r2SCAN+rVV10 predicts that FrAgAu2S2 [C2/m] has an average Bader volume of Fr of 40.3 Å^3, an average Bader volume of Ag of 23.8 Å^3, an average Bader volume of Au of 28.5 Å^3 and an average Bader volume of S of 25.4 Å^3.

r2SCAN predicts that CaScS2F [P4/nmm] has a strongest IR peak position of 210 cm⁻¹, an I_IR of the strongest band of 984 km/mol, an IR intensity summed over all modes of 2948 km/mol and a highest longitudinal-optic (LO) polar mode frequency of 472 cm⁻¹.

HSE06 gives MgHgSi2As4 [I-4] a ΔH_f of -0.2 eV atom⁻¹.

r2SCAN+U gives CrF2 [P2_1/c] a largest local moment of 3.12 Bohr magnetons, a μ_0M_s of 1.19 T and an energetic preference for ferromagnetism over the lowest-lying alternative ordering of 2.3 meV per magnetic atom. In the lab, it shows an ordered moment of 3.6 μB (for Cr, give or take 0.2, at 1.9 K, by neutron diffraction, on a powder).

PBEsol gives WAg2Ni [P4/mmm] a lowest zone-centre optic mode frequency (negative when imaginary) of 51.14 cm⁻¹.

r2SCAN gives Cd6ZnS2Se5 [R3m] a directionally averaged hole effective mass (harmonic mean) of 0.299 m_0.

HSE06 predicts that SiSeS [Ima2] has a calculated minimum direct energy gap of 3.48 eV and a calculated band gap with SOC of 3.21 eV.

HSE06 gives RbAgCoCl6 [C2] a calculated minimum direct energy gap of 1.37 eV.

r2SCAN+rVV10 with HSE06 band edges predicts that a Nd_Zn center in Zn2TeSe [P3m1] (1a position (0, 0, 0), optimal growth conditions for forming this defect) has a formation energy E_f of the defect with charge +1 for a Fermi level at the top of the valence band of 0.21 eV, a formation energy E_f of the defect with charge 0 for a Fermi level at the top of the valence band of 1.69 eV and a formation energy E_f of the defect with charge -1 for a Fermi level at the top of the valence band of 3.87 eV.

r2SCAN predicts that CaPd4Al3 [R-3m] has a shear modulus of 41.4 GPa, a Young's modulus of 107 GPa, a Poisson's coefficient ν of 0.29, a density ρ of 6.72 g/cm3, an inverse volume compressibility of 73.9 GPa and a Ranganathan–Ostoja-Starzewski anisotropy index of 1.2.

r2SCAN+rVV10 gives Co3Sn3As4 [C2] a ΔH_f of -0.1 eV atom⁻¹.

r2SCAN gives Sc4TiCu5 [P4/mmm] a ρλ figure of merit along the worst transport axis of 21.3 ×10⁻¹⁶ Ω m² and a current spin polarization of -21 %.

r2SCAN+U predicts that KLuCoO3 [Cmcm] has a K 3p electron count per atom (filled states) of 6.0, an occupied K 3p band center relative to the valence band maximum of -13.45 eV, a Lu 5d electron count per atom (filled states) of 1.3, an occupied Lu 5d band center relative to the valence band maximum of -3.43 eV, a Lu 4f electron count per atom (filled states) of 14 and an occupied Lu 4f band center relative to the valence band maximum of -2.63 eV.

r2SCAN+U predicts that KCuCrF6 [Pnma] has a F 2p electron count per atom (filled states) of 5.7 and an occupied F 2p band center relative to the valence band maximum of -3.76 eV.

PBEsol+D3(BJ)-ATM gives Be2SSe [I-42d] (at 4 GPa) a calculated min. direct gap of 2.563 eV.

r2SCAN predicts that YHf3Fe8 [R3m] has an EFG V_zz (Y) of -0.20 ×10²¹ V/m² and a η_Q(Y) of 0.00.

r2SCAN+rVV10 predicts that PtNiCuAl3 [P3m1] (+1.2% [1-100] uniaxial strain) has a D(E) averaged from about 0.2 eV below to about 0.2 eV above E_F of 0.237 states/eV per atom and a uniaxial tensile stress (negative in compression) of 1.545 GPa.

r2SCAN gives Ba7Sn(BO3)6 [R-3] (at 600 K) a lattice thermal conductivity along the a axis within a single 100 nm grain of 0.75 W m⁻¹ K⁻¹, a grain-interior phonon thermal conductivity parallel to b at 100 nm grain size of 0.75 W m⁻¹ K⁻¹ and a phonon thermal conductivity in the c direction inside one 100 nm grain of 0.86 W m⁻¹ K⁻¹.

MS-PBEl predicts that SnGe2Sb2Te6 [R3m] (at 2 GPa) has a D(E) averaged from about 0.4 eV below to about 0.4 eV above E_F of 0.263 states/eV per atom.

r2SCAN predicts that antimony-121 Mössbauer spectra of L12 Mn3Sb [Pm-3m] has a δ_IS (Sb, rel. to InSb) of 2.01 mm/s, an e²qQ for Sb of -2.01 mm/s, an EFG V_zz (Sb) of 4.57 ×10²¹ V/m² and a η_Q(Sb) of 0.00.

r2SCAN + SOC predicts that Tl3MnCl5 [I4/mcm] has a magnetic anisotropy constant K of 0.023 MJ/m³ and an E_MCA of 0.036 meV per magnetic atom.

HSE06 predicts that the (11-20) surface of Mg2Pb3S3Se2 [R3m] (8.1 Å film) (remark: doubtful: the cells may differ in a second way, such as a distortion that only some of them made, so their differences needn't come from the stated change) has a surface energy of 0.3 J m-2.

r2SCAN predicts that Sr2YMnS5 [Cmc2_1] (at a temperature of 600 K) has a cubic anharmonicity of the forces at classical thermal amplitudes as a percentage of the harmonic term of 29, a percentage contribution of four-phonon processes to the scattering of heat-carrying phonons of 18 and a coherence contribution to lattice thermal conductivity in percent of 32.

r2SCAN+rVV10 with HSE06 band edges gives Fm-3m Co(100) on F-43m AlP(100) (remark: this method failed a lab check: a barrier's change between two metals on one substrate) a Schottky barrier Φ_n of 1.31 eV and a Schottky barrier Φ_p of 0.96 eV.

r2SCAN gives LaPd2BiSb [P4/nmm] a Bi 6s electron count per atom (filled states) of 1.8, an occupied Bi 6s band center relative to the Fermi level of -11.14 eV, a Bi 6p electron count per atom (filled states) of 3.3, an occupied Bi 6p band center relative to the Fermi level of -3.39 eV, a Sb 5s electron count per atom (filled states) of 1.5 and an occupied Sb 5s band center relative to the Fermi level of -10.09 eV.

r2SCAN predicts that MgTi5N6 [C2/m] has a Ti 3d partial density of states at the Fermi level per eV per Ti atom of 0.67 and a N 2p partial density of states at the Fermi level per eV per N atom of 0.099.

r2SCAN predicts that Ni4Si [I4/m] has an interband ε_2 at 0.5 eV of 79, an interband ε_2 at 0.75 eV of 53, an interband ε_2 at 1 eV of 42, an interband ε_2 at 1.25 eV of 38, an interband ε_2 at 1.5 eV of 28 and an interband ε_2 at 2 eV of 17.

PBEsol predicts that MnPd4Ni3 [I4/mmm] has a density ρ of 10.55 g/cm3, a mean NN distance of 2.597 angstrom, a cell parameter a of 3.777 angstrom, a c lattice constant of 14.49 angstrom and a Pd–neighbour distance averaged over the 12 closest atoms of 2.635 angstrom.

r2SCAN predicts that Sc3PtGe3 [C2/m] has an interband ε_2 at 0.5 eV of 60, an interband ε_2 at 0.75 eV of 46, an interband ε_2 at 1 eV of 30, an interband ε_2 at 1.25 eV of 15, an interband ε_2 at 1.5 eV of 16 and an interband ε_2 at 2 eV of 14.

PBEsol predicts that Lu2ZnTiO6 [R-3] has an ε(0) of 33.

r2SCAN shifted to the HSE06 gap predicts that MnIn2Zr2S6 [C2/m] has a calculated absorption threshold measured from the band-gap energy of 0.80 eV, a threshold energy for direct absorption of 10 per micrometer of 2.13 eV, a direct-transition absorption coefficient α(589 nm) of 9.4 per μm and an ideal solar cell efficiency for a 0.5 μm thick absorber with direct absorption only of 12.5 %.

r2SCAN predicts that LuOs2Al10 [Cmcm] has an unscreened plasma energy of the conduction electrons of 2.17 eV, a lowest unscreened intraband plasma energy over electric-field directions of 1.87 eV, an energy of the lowest-lying plasmon of 18.06 eV, an absorptance averaged over the solar spectrum in the opaque limit of 44 %, a visible transmittance T_vis at a film thickness of 10 nm of 14 % and a hyperbolic window width of 0.00 eV.